Task: estimate the r2SCAN result for orthorhombic BaAu2Al (space group Pnma, orthorhombic).
Answer: bulk modulus 60 GPa

Task: estimate the r2SCAN result for Sc2Pt4GeSi (space group Amm2).
Answer: field gradient Vzz (Ge) -3.95 ×10²¹ V/m², field gradient's asymmetry (Ge) 0.94, quadrupole coupling size (Ge) 18.7 MHz, highest NQR line (Ge) 2.88 MHz, field gradient Vzz (Si) -1.59 ×10²¹ V/m² and field gradient's asymmetry (Si) 0.27

Q: What does Boltzmann equation in the hybrid HSE06 give for VSe (space group P63/mmc) (temperature: 300) (remark: without scattering by spins)?
A: The mean lattice thermal conductivity in HSE06 at 300 K is 18.6 W/(m K), the lattice thermal conductivity in its worst direction at 300 K by the Boltzmann equation in HSE06 is 15.99 W/(m K) and the ratio of the best direction's lattice thermal conductivity to the worst's at 300 K by the Boltzmann equation in HSE06 is 1.49.

Task: estimate the r2SCAN result for MnFeGa (space group P63/mmc).
Answer: site moments (Mn) 3.31 μB, site moments (Fe) 2.74 μB and site moments (Ga) -0.11 μB

Task: estimate the r2SCAN+rVV10 result for a-Se0.55Te0.32Ga0.13 (remark: a learned potential made the glass; this method failed its lab check; its conductivities tend to be low).
Answer: Allen-Feldman thermal conductivity (600 K) 0.138 W/(m K)

Task: estimate the r2SCAN result for D019 Ni3Sn.
Answer: shear modulus 74 GPa and Young's modulus 197 GPa

Q: What does r2SCAN give for orthorhombic ScHfAl2 (space group Cmmm, orthorhombic)?
A: The sizes of spin moments (with spin-orbit coupling, Sc) is 0.30 μB.

Task: estimate the OFR2 result for zincblende mercury selenide (space group F-43m, cubic) (remark: without LO-TO splitting).
Answer: highest zone-center phonon frequency 121 cm⁻¹
As measured, it has a highest zone-centre phonon of 132 cm⁻¹ (far-infrared reflectivity).

Q: What does r2SCAN shifted to the HSE06 gap give for monoclinic Li3TbDy2Se6 (space group C2/m, monoclinic)?
A: The refractive index at long wavelengths is 2.47, the electronic permittivity is 6.12, the refractive index at 589 nm is 2.65, the birefringence at long wavelengths is 0.110, the birefringence at 589 nm is 0.150 and the onset of direct absorption at 1 per μm is 3.47 eV.

Task: estimate the PBEsol on HSE06 bands with spin–orbit coupling result for holes in ferroelectric orthorhombic zirconia.
Answer: drift mobility at 300 K (a) 18 cm²/(V s), drift mobility at 300 K (b) 3.7 cm²/(V s) and drift mobility at 300 K (c) 8.8 cm²/(V s)

Task: estimate the r2SCAN+rVV10 result for trigonal RbNaZrCl6 (space group P-31c, trigonal).
Answer: formation energy -2.23 eV per atom

Q: What does r2SCAN+rVV10 give for the (101) surface of BaTe2 (space group I4/mcm) (ending in Te over Ba, from the bulk band edges)?
A: The surface ionization energy is 3.99 eV.